NbSbO₄ (P-1, #2) by r²SCAN → energy above the convex hull 42 meV/atom, energy of cohesion 5.65 eV atom⁻¹, crystal density 5.53 g/cm³, spin-orbit-corrected formation energy per atom -2.253 eV atom⁻¹; vs experimental value: NbSbO4 (stibiocolumbite, Pna21): density 5.68 g/cm³ (calculated from unit cell, X-ray)
amorphous HfO2, interstitial Co, mean over sites by HSE06 (remark: this method failed its lab check; a learned potential made the glass) → effective correlation energy U for charge state +2 2.33 eV, effective correlation energy U for charge state +1 1.12 eV
Cu₇Te₄ (P-3m1, #164) by r²SCAN → ΔEf -0.1 eV atom⁻¹
NdMg₂(100) on top of FeGa₃(001) by r²SCAN+rVV10 with HSE06 band edges (remark: this method failed a lab check: a barrier's change between two metals on one substrate; 4f levels left out) → Ec − EF at the interface 0.59 eV, EF − Ev at the interface 0.33 eV
MgAcGeBr (R-3m, #166), at a pressure of 0.5 GPa by r²SCAN+D3(BJ) → volume 30 Å^3/atom
La₂Zr₂O₇ (C2/m, #12) by r²SCAN → crystal density 4.74 g/cm³, decomposition energy (negative if stable) 156 meV/atom, energy of cohesion 7.20 eV atom⁻¹; vs experimental value: La2Zr2O7 (pyrochlore, Fd-3m): density 6 g/cm³ (theoretical density from XRD lattice parameter, X-ray diffraction)
CaMg5P4 (P-3m1), +2.4% biaxial strain in the (0001) plane, other dimensions held by HSE06 → theoretical lowest direct bandgap 2.415 eV, strain energy 11.93 meV/atom, mean in-plane normal stress in the tension-positive convention 3.696 GPa
AlₓPd₁₋ₓF₃ (x = 0.25) (R-3c, #167), random solid solution by r²SCAN → mean absolute spin magnetic moment within Pd atomic spheres 0.69 Bohr magnetons, mean absolute spin magnetic moment within F atomic spheres 0.05 Bohr magnetons
GaAlO₃ (Pna2₁, #33), Hᵢ, at the allowed chemical potentials that minimize its formation energy by r²SCAN with HSE06 band edges → formation energy E_f of the defect with charge +1 for a Fermi level at the top of the valence band -2.47 eV, formation energy E_f of the defect with charge -1 for a Fermi level at the top of the valence band 6.98 eV
La₅Ag₂Zn (I4/mcm, #140) by r²SCAN → Js 0.028 T, spin polarization P at the Fermi energy 8 %
LaSb3O9 (Cmcm) by r²SCAN → per-axis rms displacement of La atoms from equilibrium at 298 K 0.084 angstrom, per-axis rms displacement of Sb atoms from equilibrium at 298 K 0.055 angstrom, per-axis rms displacement of O atoms from equilibrium at 298 K 0.082 angstrom
V6CSb (R-3) by HISS → theoretical band gap 0.0 eV
Co₃O₅F (Pmn2₁, #31) by r²SCAN+U → principal EFG component Vzz at the F site -14.0 ×10²¹ V/m², quadrupole asymmetry parameter for fluorine 0.45
Sr₂Co₂P₂N (C2/m, #12) by r²SCAN → normalized volume derivative of the magnetic moment, (V/M)(dM/dV) 2.39, modulus of hydrostatic compression 74.6 GPa
Ba₈Pt₃P (R-3m, #166), (10-17)-oriented surface, terminated by 2 Ba over PtP and 2 Ba by r²SCAN+rVV10 → work function Φ 2.6 eV
FeRu5Si4 (P4/mmm) by PET-OMat-S (machine-learned potential) (remark: not the ground state) → ΔEf -0.5 eV atom⁻¹
LiBe₂BO₄ (Pc, #7), (230)-oriented surface by r²SCAN (remark: may be polar) → surface energy σ 1.4 J m-2
K2AlF5 (P4/mmm) by r²SCAN → per-axis rms displacement of K atoms from equilibrium at 0 K 0.065 angstrom, per-axis rms displacement of Al atoms from equilibrium at 0 K 0.047 angstrom, per-axis rms displacement of F atoms from equilibrium at 0 K 0.068 angstrom
CsInBi₂Sb₂ (Pnma, #62) by r²SCAN → shear modulus of elasticity 12 GPa, elastic modulus (E) 30 GPa
low-cristobalite AlPO₄ by LDA → volume 14 Å^3/atom; vs experimental value: AlPO4 (P3221): volume 12.88 Å³/atom (298 K, diffraction)
TaMoSe2Te2 (P3m1), +1.6% biaxial strain in the (0001) plane by BEEF-vdW → volume 26 Å^3/atom
TiMoCAs (P6₃mc, #186) by PBEsol → minimum optical phonon frequency ω_min at the Γ point (imaginary modes negative) 108.3 cm^-1, ρab (phonon-limited, 300 K) 34.15 μΩ·cm, phonon contribution to the c-axis resistivity at 300 K 29.30 μΩ·cm, total EPC strength λ 0.626, mean free path of electrons at 300 K 3.790 nm
ScRhGe (Pnma, #62) by r²SCAN → B0 147 GPa
NiRuZnGa (Pmmm, #47) by r²SCAN (remark: metallic, and in good metals electrons carry most of the heat) → B/G ratio 2.11, vl 5.76 km s⁻¹, shear wave velocity 3.10 km s⁻¹, average sound velocity 3.46 km s⁻¹, Debye temp. 443 K, minimum lattice thermal conductivity κ_min 1.2 W/m-K
Fe6AlGaGe4 (Immm) by HISS → theoretical band gap 0.0 eV
NiB₂S₄O₁₆ (C2/c, #15) by HSE06 → high-frequency dielectric constant ε∞ 2.46, refractive index (RI) 1.57, birefringence Δn 0.026, reflectivity below the band gap 0.049, electronic polarizability αe 21.1 Å³ per formula unit
Na₂MnCr₂O₆ (C2/m, #12) by r²SCAN+U → number of electrons in occupied 3d states per Mn atom 4.8, manganese 3d band centre (filled states only, valence band top at zero) -4.33 eV, number of electrons in occupied 3d states per Cr atom 4.1, chromium 3d band centre (filled states only, valence band top at zero) -1.97 eV, number of electrons in occupied 2p states per O atom 5.0, oxygen 2p band centre (filled states only, valence band top at zero) -3.26 eV
K₃Na₃FeCl₈ (C2/m, #12) by r²SCAN+U+rVV10 → volume 26 Å^3/atom
CaNi₂P₂O₈ (R-3, #148), neutral V_Ca, 52 atoms per supercell, pure elements as reference by r²SCAN+rVV10 (remark: doubtful: it includes the strain energy of another functional's geometry) → formation energy E_f 10.2 eV
α-V₂O₅, Co_V by r²SCAN+rVV10 with HSE06 band edges (remark: further charges may be stable) → number of singly occupied orbitals in the +4 charge state 2, number of singly occupied orbitals in the +3 charge state 1, number of singly occupied orbitals in the +2 charge state 4, number of singly occupied orbitals in the 0 charge state 2, number of singly occupied orbitals in the -1 charge state 5
KCdCl₂Br (P4/mmm, #123) by PET-MAD-S 1.6 (machine-learned potential) → minimum optical phonon frequency ω_min at the Γ point (imaginary modes negative) -42.50 cm^-1
Mo₂C(101) on RbN₃(100) by r²SCAN+rVV10 (remark: this method failed a lab check: work of separation) → W_sep 1.07 J m-2